Calculated properties

[r2SCAN meta-GGA] lanthanum platinum borocarbide (LaPt2B2C) (I4/mmm, No. 139): DOS near EF (about ±0.2 eV) = 0.338 states/eV per atom
[DFT (PBE)] (100)-oriented Ir2LaAs2 surface (P4/nmm, No. 129), 8.7 Å slab: DOS near EF (about ±0.2 eV) = 0.528 states/eV per atom
[WC] Al2MoV3N2 (P3m1, No. 156): DOS near EF (about ±0.2 eV) = 0.702 states/eV per atom
[DFT (PBE)] Hf2Ge (I4/mcm, No. 140), +2% isotropic strain within the (001) plane: DOS near EF (about ±0.2 eV) = 0.400 states/eV per atom, mean in-plane stress σ∥ (positive = tensile) = 4.938 GPa
[WC] CsCl-type cobalt aluminide, at 10 GPa: DOS near EF (about ±0.2 eV) = 0.379 states/eV per atom, mean magnitude of the group velocity on the Fermi surface = 3.408 10⁵ m/s, ħω_p (directional average) = 4.147 eV, product of resistivity and electron mean free path, averaged over directions = 16.71 10⁻¹⁶ Ω m²
[DFT (PBE)] lanthanum hexaboride (LaB6) (Pm-3m, No. 221): DOS near EF (about ±0.2 eV) = 0.133 states/eV per atom
[DFT (PBEsol)] MoTiSi (P3m1, No. 156): DOS near EF (about ±0.2 eV) = 0.629 states/eV per atom, mean magnitude of the group velocity on the Fermi surface = 3.137 10⁵ m/s, C11 = 192.8 GPa, C12 = 125.6 GPa, C13 = 149.8 GPa, C33 = 226.4 GPa
[r2SCAN meta-GGA] ordered Mo0.5W0.5C (P-6m2, No. 187), cell parameters taken from TaWC2: DOS near EF (about ±0.2 eV) = 0.172 states/eV per atom
[DFT (PBEsol)] AlBNSb (R3m, No. 160), cell parameters taken from AlBNAs: DOS near EF (about ±0.2 eV) = 0.146 states/eV per atom, mean magnitude of the group velocity on the Fermi surface = 6.723 10⁵ m/s
[DFT (PBE)] HfTaZr2N4 (P-6m2, No. 187): DOS near EF (about ±0.2 eV) = 0.362 states/eV per atom
[DFT (PBEsol)] InTi2 (I4/mmm, No. 139): DOS near EF (about ±0.2 eV) = 1.133 states/eV per atom, mean magnitude of the group velocity on the Fermi surface = 2.538 10⁵ m/s, C11 = 211.2 GPa, C12 = 23.45 GPa, C13 = 80.59 GPa, C33 = 168.1 GPa
[DFT-LDA] Mo2TiNb (Cmmm, No. 65), cell parameters taken from NbWMo2: DOS near EF (about ±0.2 eV) = 1.080 states/eV per atom, mean magnitude of the group velocity on the Fermi surface = 4.023 10⁵ m/s
[WC] AgW3 (Pm-3m, No. 221): DOS near EF (about ±0.2 eV) = 0.544 states/eV per atom, mean magnitude of the group velocity on the Fermi surface = 6.350 10⁵ m/s
[r2SCAN meta-GGA] vanadium (V) (Im-3m, No. 229): DOS near EF (about ±0.2 eV) = 1.657 states/eV per atom, mean magnitude of the group velocity on the Fermi surface = 4.142 10⁵ m/s, ħω_p (directional average) = 8.216 eV, product of resistivity and electron mean free path, averaged over directions = 3.531 10⁻¹⁶ Ω m²; vs lab value: plasma energy = 4.9 eV (295 K, Drude fit)
[DFT (PBE)] ZrTiN2 (P-6m2), on the lattice of ZrMoN2: DOS near EF (about ±0.2 eV) = 0.404 states/eV per atom, mean magnitude of the group velocity on the Fermi surface = 3.919 10⁵ m/s
[DFT-LDA] Ca2Pd2Mg (Immm): DOS near EF (about ±0.2 eV) = 0.414 states/eV per atom
[r2SCAN meta-GGA] yttrium diboride (YB2) (I4/mmm, No. 139), cell parameters taken from YC2: DOS near EF (about ±0.2 eV) = 0.432 states/eV per atom, mean magnitude of the group velocity on the Fermi surface = 6.385 10⁵ m/s, ħω_p (directional average) = 6.085 eV, ab-plane unscreened plasma frequency = 4.558 eV, Drude plasma energy ħω_p along the c axis = 8.340 eV, product of resistivity and electron mean free path, averaged over directions = 9.258 10⁻¹⁶ Ω m²
[DFT-LDA] VZrGe2 (P4/mmm, No. 123): DOS near EF (about ±0.2 eV) = 0.828 states/eV per atom, mean magnitude of the group velocity on the Fermi surface = 2.607 10⁵ m/s, highest spin magnetic moment among all atomic sites = 0.000 μ_B
[r²SCAN+D3(BJ)] LuH2, (111) film, about 14 Å thick, with N for the outermost H: DOS near EF (about ±0.2 eV) = 0.584 states/eV per atom
[DFT (PBE)] NbTiCN (P4/mmm, No. 123): DOS near EF (about ±0.2 eV) = 0.395 states/eV per atom, mean magnitude of the group velocity on the Fermi surface = 6.990 10⁵ m/s
[DFT-LDA] MoTaN (R3m, No. 160): DOS near EF (about ±0.2 eV) = 0.582 states/eV per atom, mean magnitude of the group velocity on the Fermi surface = 4.140 10⁵ m/s
[PW91] B1 scandium phosphide: DOS near EF (about ±0.2 eV) = 0.128 states/eV per atom
[rev-vdW-DF2] copper (Cu) (Fd-3m, No. 227): DOS near EF (about ±0.2 eV) = 0.331 states/eV per atom
[DFT (PBEsol)] lithium (Li) (Im-3m, No. 229), at 2 GPa: DOS near EF (about ±0.2 eV) = 0.469 states/eV per atom, mean magnitude of the group velocity on the Fermi surface = 8.224 10⁵ m/s, GH = 4.22 GPa, Hill-averaged Young's modulus = 11.83 GPa, C11 = 20.66 GPa, C12 = 19.66 GPa; vs lab value: Li (Im-3m) at ambient pressure: shear modulus = 4.22 GPa, Young's modulus = 7.82 GPa (acoustic pulse-echo), C11 = 14.2 GPa (298 K); Li (bcc, Im-3m) at ambient pressure: C12 = 11.44 GPa (single crystal, 298 K)
[DFT (PBEsol)] Ag3Ni (P-6m2, No. 187): DOS near EF (about ±0.2 eV) = 0.585 states/eV per atom, mean magnitude of the group velocity on the Fermi surface = 5.246 10⁵ m/s, GH = 44.93 GPa, Hill-averaged Young's modulus = 121.5 GPa, C11 = 216.1 GPa, C12 = 118.0 GPa
[DFT (PBEsol)] NbN, (10-10) film, about 8 Å thick: DOS near EF (about ±0.2 eV) = 0.474 states/eV per atom
[AM05] Zn2CaSb2 (P-3m1, No. 164): DOS near EF (about ±0.2 eV) = 0.040 states/eV per atom
[RPBE] In4Ba (I4/mmm, No. 139): DOS near EF (about ±0.2 eV) = 0.314 states/eV per atom
[DFT (PBE)] CuNi (I4_1/amd, No. 141) (remark: doubtful): DOS near EF (about ±0.2 eV) = 1.075 states/eV per atom
[r2SCAN meta-GGA] hexagonal close-packed yttrium: DOS near EF (about ±0.2 eV) = 1.861 states/eV per atom, mean magnitude of the group velocity on the Fermi surface = 2.807 10⁵ m/s
[optB88-vdW] L12 SnPt3 (Pm-3m, No. 221), at 3 GPa: DOS near EF (about ±0.2 eV) = 0.323 states/eV per atom, mean magnitude of the group velocity on the Fermi surface = 2.953 10⁵ m/s
[BLYP+SOC] TiCu (P4/nmm), on the lattice of TiAu: DOS near EF (about ±0.2 eV) = 0.720 states/eV per atom, mean magnitude of the group velocity on the Fermi surface = 3.187 10⁵ m/s